formula & symmetry & case & method & remark & volume [Å³/atom] & lab value \\
\hline
Sc$_2$Au$_2$SnGe & #115 & - & LDA & - & 20 & - \\
Ti$_4$S$_5$Te$_3$ & #156 & - & rVV10 & - & 23 & - \\
AcRuCoO$_6$ & #149 & (10$\bar{1}$0) biaxial strain, ε = -1% & r2SCAN & - & 13 & - \\
Ba$_2$Hg & #139 & - & rev-vdW-DF2 & - & 45 & volume 44.66 Å³/atom (diffraction) \\
AsP$_7$ & #156 & - & HSE06 & - & 27 & - \\
Ir$_2$InPb & #123 & - & PBEsol & - & 18 & - \\
Ca2Ni6SiC & R-3m & - & r2SCAN & - & 14 & - \\
Eu3MnAlS7 & P63 & - & r2SCAN & - & 23 & - \\
In2GaAlP4 & P3m1 & at 6 GPa & r2SCAN & - & 22 & - \\
CdFeSn(PO$_4$)$_3$ & #161 & - & r²SCAN+U & - & 13 & - \\
Be2CdZnTe4 & P3m1 & - & SevenNet-0 (machine-learned potential) & - & 28 & - \\
Ta6MnAl6 & R-3m & - & r2SCAN & - & 16 & - \\
Pt$_2$Pd$_3$Ni$_3$ & #47 & - & HISS & doubtful: the cell isn't fully relaxed & 14 & - \\
Y$_3$GeTe$_2$ & #71 & - & r²SCAN+rVV10 & - & 28 & - \\
antifluorite K$_2$O & #225 & - & r2SCAN & - & 21 & volume 22.22 Å³/atom (diffraction) \\
Cd$_2$Zn$_5$Te$_7$ & #160 & (0001) biaxial strain, ε = +1% & PET-OMAD-S (machine-learned potential) & - & 30 & - \\
LiBi & #194 & - & PET-MAD-S 1.6 (machine-learned potential) & - & 23 & - \\
Sr$_3$Au$_2$Al$_7$ & #166 & - & r2SCAN & - & 22 & - \\
MoNb$_2$CN$_2$ & #139 & - & HISS & - & 10 & - \\
Ca$_2$Ni$_7$P$_4$ & #31 & - & r2SCAN & - & 13 & volume 13.61 Å³/atom (diffraction) \\
CeBiHf$_6$Si$_8$O$_{32}$ & #82 & - & r2SCAN & - & 10 & - \\
Heusler Pd$_2$ZrIn & - & - & SCAN & - & 18 & - \\
C$_{11}$H$_7$AuIN & #2 & pressure: 2 GPa & rVV10 & doubtful: the cell isn't fully relaxed & 11 & C11H7AuIN (P-1) at ambient pressure: volume 13.35 Å³/atom (296 K, diffraction) \\
CaS$_3$ & #41 & (001) biaxial strain, ε = -1.5% & PET-OMAD-S (machine-learned potential) & - & 21 & - \\